Computed values

* monoclinic TlBi intermetallic (space group P2_1/m): r2SCAN+rVV10 volume 31.0 Å³/atom
* monoclinic C3H6BiN9O (space group P2_1/c): r2SCAN+rVV10 electron mass (normal to the ab plane) 1.1 m_e, electron mass (along b) 4.7 m_e, electron mass (along a) 30 m_e
* BaSnOTe (space group Pnma): r2SCAN+rVV10 rms displacement along one axis at 0 K (Ba) 0.040 Å, rms displacement along one axis at 0 K (Sn) 0.043 Å, rms displacement along one axis at 0 K (O) 0.062 Å, rms displacement along one axis at 0 K (Te) 0.043 Å
* monoclinic BaIrO3 (barium iridate) (space group C2/c): r²SCAN interband ε2 (0.5 eV) 20, interband ε2 (0.75 eV) 11, interband ε2 (1 eV) 5.6, interband ε2 (1.25 eV) 2.4, interband ε2 (1.5 eV) 1.2, interband ε2 (2 eV) 3.2
* orthorhombic magnesium cadmium telluride (MgCd3Te4) (space group Amm2): r²SCAN volume 34.9 Å³/atom
* tetragonal copper aluminum tin selenide (CuAlSnSe4) (space group I-4), Si_Al center: DD-RSH-CAM (remark: further charges may be stable) transition level above valence band (+1/-1) 1.77 eV, transition level below conduction band (+1/-1) 0.21 eV
* orthorhombic Sc2GaAl3 intermetallic (space group Fmmm): r²SCAN width of hyperbolic range 0.00 eV, mean interband ε2 from 800 to 2500 nm 28
* BaGaH5 (space group P21): r²SCAN electronic permittivity 3.71, ionic permittivity 5.08, refractive index 1.93, birefringence 0.013, reflectance below the gap 0.100, electronic polarisability 11.1 Å³ per formula unit
* Ca2Al2Ge3 (space group C2/m): r²SCAN absorption of a small sphere in water (400 to 700 nm) 8.5 μm²/μm³, absorption of a small sphere in water (700 to 1350 nm) 4.8 μm²/μm³
* tetragonal Y2O2Te (yttrium oxytelluride) (space group I4/mmm): r²SCAN bulk modulus 86 GPa
* orthorhombic Cr3Co13 intermetallic (space group Amm2): r2SCAN with spin–orbit coupling spin magnetisation 1.26 T
* tetragonal Ti5Be3 intermetallic (space group P4/mmm), (110)-oriented surface: r²SCAN work function 4.31 eV
* cubic MnNi7 intermetallic (space group Fm-3m), biaxial ε_∥ = -0.75%, (001) plane: MACE-MPA-0 (machine-learned potential) lowest optical phonon at the zone centre (negative if imaginary) 123.5 cm⁻¹
* cubic lanthanum copper antimonide (La3Cu3Sb4) (space group I-43d), V_La center: r2SCAN with HSE06 band edges unpaired electrons (charge 0) 1, unpaired electrons (charge -1) 0.00, unpaired electrons (charge -2) 1, unpaired electrons (charge -3) 0.00
* monoclinic AlNbO4 (aluminium niobate) (space group C2/m): r²SCAN energy above hull 39 meV/atom, cohesive energy 6.62 eV/atom, density 4.32 g/cm³
* tetragonal MgZr2Mo intermetallic (space group P4/mmm): r²SCAN volume 20.6 Å³/atom
* orthorhombic molybdenum nickel boride (Mo3NiB3) (space group Cmcm): r²SCAN resistivity times mean free path along worst axis 15.5 ×10⁻¹⁶ Ω m²
* trigonal Bi2Ge2S5 (space group P-3m1): HSE06 computed layer band gap 1.14 eV
* orthorhombic BaMnAl4 intermetallic (space group Pmma): r²SCAN nearest neighbours (Mn–Al) 2.45 Å, nearest neighbours (Ba–Mn) 3.35 Å
* hexagonal Hf6FeAl2 intermetallic (space group P-62m): r²SCAN field gradient Vzz (Fe) 8.58 ×10²¹ V/m², field gradient's asymmetry (Fe) 0.00, field gradient Vzz (Al) 3.06 ×10²¹ V/m², field gradient's asymmetry (Al) 0.01, quadrupole coupling size (Al) 10.9 MHz, highest NQR line (Al) 3.26 MHz
* rhombohedral Au4ZnGa2 intermetallic (space group R-3m): r²SCAN colour CIELAB (L*) 86, colour CIELAB (a*) 3, colour CIELAB (b*) -2, colour CIELAB (C*) 3
* monoclinic Tl2Te3 (dithallium tritelluride) (space group Cc): r2SCAN+rVV10 computed least direct gap 0.86 eV, computed band gap with spin-orbit coupling 0.33 eV; vs measured: Tl2Te3 (C2/c): band gap = 0.7 eV, band gap = 0.68 eV
* monoclinic sodium dysprosium holmium telluride (Na2DyHoTe4) (space group P2/m): r2SCAN+rVV10 hole mass (along a) 0.37 m_e, hole mass (along b) 0.38 m_e, hole mass (normal to the ab plane) 2.4 m_e
* monoclinic Hg2CdSTe2 (space group Cm): PBEsol shear modulus (Hill average) 14.52 GPa, Young's modulus (Hill average) 39.42 GPa, Poisson's ratio (Hill average) 0.358, longitudinal speed of sound in a polycrystal 3.030 km/s, transverse speed of sound in a polycrystal 1.426 km/s, elastic Debye temperature 152.0 K
* trigonal Ta2CS2 (tantalum carbosulfide) (space group P-3c1): r2SCAN+rVV10 barrier to sliding 0.20 meV/Å², barrier to sliding, at the harder gap if there are two 0.20 meV/Å²
* monoclinic MgZnHfTiN4 (space group P2/m): LDA (VWN) (remark: doubtful) hole mass (harmonic mean over directions) 0.410 m_e
* tetragonal lithium zinc indium oxide (LiZn2InO4) (space group I-42m): HSE06 volume 12.4 Å³/atom
* monoclinic MnVP2O7 (space group C2): r2SCAN+U rms displacement at 298 K (Mn, a) 0.103 Å, rms displacement at 298 K (Mn, b) 0.078 Å, rms displacement at 298 K (Mn, c) 0.106 Å, rms displacement at 298 K (V, a) 0.079 Å, rms displacement at 298 K (V, b) 0.069 Å, rms displacement at 298 K (V, c) 0.075 Å
* HfNi2Si2 (space group I4/mmm), Bi substituting for Hf, 1 in 5: LDA density of states within about 0.4 eV of the Fermi level 0.501 states/eV per atom
* triclinic bismuth iron niobium oxide (Bi6FeNb3O18) (space group P1): r2SCAN+U gap slope with pressure 13.0 meV/GPa, computed gap slope with log volume -0.94 eV, computed least direct gap slope with log volume -0.73 eV, log moment slope with log volume 0.02, hydrostatic bulk modulus 72.1 GPa
* monoclinic potassium silver manganese bromide (K2AgMnBr6) (space group P2_1/c): r2SCAN+U+rVV10 magnetisation 0.16 T, spin polarisation at Fermi level 100 %
* orthorhombic RbAlF4 (rubidium tetrafluoroaluminate) (space group Pmmn): r²SCAN rms displacement at 298 K (F, a) 0.111 Å, rms displacement at 298 K (F, b) 0.116 Å, rms displacement at 298 K (F, c) 0.124 Å